{"formula": "Ca2BeWN4", "sg": "I-4, No. 82", "xc": "GGA-PBE", "calculated direct band gap [eV]": 2.93}
{"formula": "In2AlN3", "sg": "I-4m2, No. 119", "xc": "GLLB-SC", "calculated smallest valence-to-conduction band gap at the same k-point [eV]": 1.200}
{"formula": "WIr2Ti", "sg": "P4/mmm, No. 123", "xc": "GGA-PBEsol", "wavenumber of the lowest-lying optical phonon at the Brillouin zone centre (negative if imaginary) [cm-1]": 92.32, "e-ph resistivity at 300 K (I ∥ ab) [μΩ-cm]": 18.41, "phonon-limited resistivity along the c axis at 300 K [μΩ-cm]": 22.65, "total EPC strength λ": 0.726, "electron mean free path λ (300 K) [nm]": 4.906}
{"formula": "CaPt3P", "sg": "P4/nmm, No. 129", "xc": "r2SCAN+rVV10", "solar absorptivity of a planar surface [%]": 44, "plasmonic quality factor −ε_1/ε_2 at 633 nm": 0.01, "reflectivity at 633 nm [%]": 58}
{"formula": "Li7Hg", "sg": "Fm-3m", "xc": "r²SCAN", "hyperbolic window width ΔE [eV]": 0.00, "polarization contrast in reflectance at 555 nm [points]": 0, "ω_p,mid/ω_p,max (principal values)": 1}
{"formula": "rock salt HoBi", "xc": "r²SCAN", "remark": "4f moments left out", "total magnetic moment per atom [μB/atom]": 0.0}
{"formula": "MnSbO4", "sg": "Cmmm, No. 65", "xc": "r2SCAN+rVV10", "total magnetic moment per atom [μB/atom]": 0.0}
{"formula": "Na2CoIrS4", "sg": "R-3m, No. 166", "case": "(01-18) face, spin-unpolarized", "xc": "r2SCAN+rVV10", "VBM depth below vacuum [eV]": 4.4}
{"formula": "AlB2-type YB2", "case": "biaxial ε_∥ = -2.4%, (0001) plane", "xc": "GGA-PBE", "in-plane ρλ product [10⁻¹⁶ Ω m²]": 9.348, "ρλ along the c-axis [10⁻¹⁶ Ω m²]": 13.82, "energy relative to the unstrained structure [meV per atom]": 17.36, "average in-plane stress (tensile positive) [GPa]": -9.697}
{"formula": "HfTiO4", "sg": "C2/m", "case": "+1% biaxial strain in the (010) plane", "xc": "HSE06", "calculated electronic band gap [eV]": 4.3, "lab value": "HfTiO4 (orthorhombic, Pbcn): optical gap = 3.42 eV (nanostructure, nanocrystalline sputtered film, allowed indirect transition, optical transmission)"}
{"formula": "LaRu2GeSi", "sg": "I4mm, No. 107", "xc": "r²SCAN", "density [g/cc]": 8.01, "ΔE vs. competing phases [meV per atom]": -4, "atomisation energy per atom [eV per atom]": 5.86, "density of states at the Fermi level [per eV per atom]": 0.38}
{"formula": "RhPt", "sg": "R-3m, No. 166", "xc": "GGA-PBE", "remark": "doubtful: it includes the strain energy of another functional's geometry", "heat of formation [eV per atom]": 0.0}
{"formula": "fcc Cu", "xc": "GGA-PBEsol", "bulk modulus B [GPa]": 165, "lab value": "bulk modulus = 138 GPa (293 K, 99.9% purity)"}
{"formula": "rock-salt SnAs", "sg": "Fm-3m", "case": "at 1.5 GPa", "xc": "optB88-vdW", "mean density of states in a window of roughly ±0.2 eV centred on E_F [states/eV per atom]": 0.345, "average Fermi velocity [10⁵ m/s]": 13.94}
{"formula": "HfOsAs", "sg": "P-62m, No. 189", "case": "compare: mixture", "xc": "RPBE", "bandgap computed using the RPBE functional [eV]": 0.00, "lab value": "band gap = 0 eV (C22 (Fe2P type), a metal, no gap)"}
{"formula": "B2 ScRu", "xc": "GGA-PBEsol", "heat of formation [eV per atom]": -0.5, "lab value": "formation enthalpy = -89 kJ/mol (by direct synthesis calorimetry)"}
{"formula": "cristobalite-type BPO4", "sg": "I-4", "xc": "r²SCAN", "heat of formation [eV per atom]": -2.5}
{"formula": "Ag2BeO2", "sg": "Ibam", "xc": "r²SCAN", "density [g/cc]": 5.68, "ΔE vs. competing phases [meV per atom]": 368, "atomisation energy per atom [eV per atom]": 3.96}
{"formula": "YAl3B2N6", "sg": "P3m1", "case": "on the lattice of InAl3B2N6", "xc": "GGA-PBEsol", "orientationally averaged effective hole mass (harmonic average) [m_0]": 0.801}
{"formula": "KBa2SbO", "sg": "Cmcm, No. 63", "xc": "HSE06", "calculated direct band gap [eV]": 1.78}
{"formula": "LiCu3Te2", "sg": "R-3m, No. 166", "xc": "DD-r2SCANH with spin-orbit coupling", "DD-r²SCANH E_g(min. direct) − E_g(fundamental) [eV]": 0.03}
{"formula": "ScZrGeAs", "sg": "Cmcm, No. 63", "xc": "PET-OMAD", "isochore slope dP/dT at 300 K computed with a machine-learned force field [MPa/K]": 3.15}
{"formula": "Rh3InSnSb", "sg": "P-6, No. 174", "xc": "r²SCAN", "heat of formation [eV per atom]": -0.4}
{"formula": "CsK3S4", "sg": "P-3m1", "xc": "HSE06", "calculated direct band gap [eV]": 2.57}